Computed values

r2SCAN meta-GGA run on intermetallic AcCuGa6 (space group P4/mmm) finished: main component V_zz of the EFG tensor at Ac = 1.50 ×10²¹ V/m², EFG asymmetry (Ac) = 0.00, main component V_zz of the EFG tensor at Cu = 0.26 ×10²¹ V/m², EFG asymmetry (Cu) = 0.00, modulus of the copper nuclear quadrupole coupling e²Qq/h = 1.37 MHz, highest nuclear quadrupole resonance frequency of copper = 0.687 MHz
r2SCAN meta-GGA run on palladium copper gold boride (Pd6Cu4Au6B) (space group Im-3m) finished: average volume per atom = 15 Å3/atom
HISS run on FeS (space group P4/nmm), -2% uniaxial strain along [100] finished: theoretical band-gap energy = 0.0 eV; vs experiment: FeS (P-62c): band gap 0.1 eV (p-type)
r2SCAN meta-GGA run on Li7Ba6Cu3MgGe4Si2S24 (space group P1) finished: formation energy = -1.4 eV atom⁻¹
r2SCAN shifted to the HSE06 gap run on silver gold oxide (Ag3AuO2) (space group R-3m) finished: refractive index extrapolated to infinite wavelength = 2.51, ε_inf = 6.31, RI at 589 nm = 2.68, long-wavelength refractive-index anisotropy = 0.093, birefringence value (Δn) at λ = 589 nm = 0.024, energy at which direct absorption first reaches 1 per micrometre = 1.62 eV
r2SCAN meta-GGA run on CaIr6Ga12 (space group R-3m), 193Ir Mössbauer spectrum finished: Ir isomer shift δ (vs. Ir metal) = -0.11 mm/s
HSE06 with spin–orbit coupling run on AlAs1−xPx (x = 0.25)–Ge heterointerface, (110) orientation, at the in-plane lattice constant of GaAs finished: valence-band edge of the first layer above that of the second layer = -1.34 eV, theoretical bandgap of the first layer = 1.98 eV, theoretical bandgap of the second layer = 0.711 eV
rSCAN run on Pb2Sn2Se2TeS (space group Cm) (remark: doubtful: it includes the strain energy of another functional's geometry) finished: mixing energy relative to PbSnSeTe and PbSnSeS in the C2/m structure = 3.414 meV per atom
r2SCAN+rVV10 with HSE06 band edges run on P4/nmm ZrSiSe(001) on P4/mmm TlAlF4(001) (remark: this method failed a lab check: a barrier's change between two metals on one substrate) finished: electron injection barrier = 3.07 eV, hole injection barrier = 2.20 eV
r2SCAN+rVV10 run on NbGa3(001)/cubic La(100) junction finished: ideal work of separation (W_sep) = 2.66 J m⁻², shortest nearest-neighbour distance across the interface = 3.08 Å, interfacial contact potential = 1.81 eV
r2SCAN+rVV10 run on (H3O)Al(H5O2)F5·2H2O (space group Pc) finished: E above hull = 0.0 meV per atom, cohesive energy E_c = 3.89 eV atom⁻¹, density ρ = 1.96 g/cm3
r2SCAN meta-GGA run on intermetallic Nb5W4Rh (space group P4/mmm) finished: elastic stiffness C11 = 373 GPa, elastic stiffness C12 = 191 GPa, elastic stiffness C13 = 164 GPa, elastic stiffness C33 = 381 GPa, elastic stiffness C44 = 54.0 GPa, elastic stiffness C66 = 66.5 GPa
r2SCAN meta-GGA run on intermetallic Rh3IrCu (space group P-1) finished: interband contribution to ε_2 at 3 eV = 16, interband contribution to ε_2 at 5 eV = 4.8
TPSS run on In4Te3N (space group Pm-3m) (remark: doubtful: it includes the strain energy of another functional's geometry) finished: formation energy = 0.3 eV atom⁻¹
DFT (PBEsol) run on palladium selenide (PdSe2) (space group P2_1/c), at 1 GPa (remark: doubtful: the cell's symmetry or starting geometry may have kept it from a lower structure; without LO-TO splitting) finished: highest phonon wavenumber at q = 0 (without LO–TO splitting) = 237 cm-1; vs experiment: PdSe2 (orthorhombic puckered pentagonal layered, Pbca) at ambient pressure: highest zone-centre phonon 271.5 cm⁻¹ (300 K, Raman)
r2SCAN meta-GGA run on intermetallic Nb2VIr (space group P4_2/mmc) finished: ħω_p (intraband, unscreened) = 3.54 eV, smallest eigenvalue of the unscreened plasma frequency tensor = 2.89 eV, ħω of the lowest plasmon = 16.29 eV, localised surface plasmon Q factor (−ε_1/ε_2) for 633 nm light = 0.12, solar absorptance of an opaque sample = 34 %, visible light transmittance of a 10 nm film = 12 %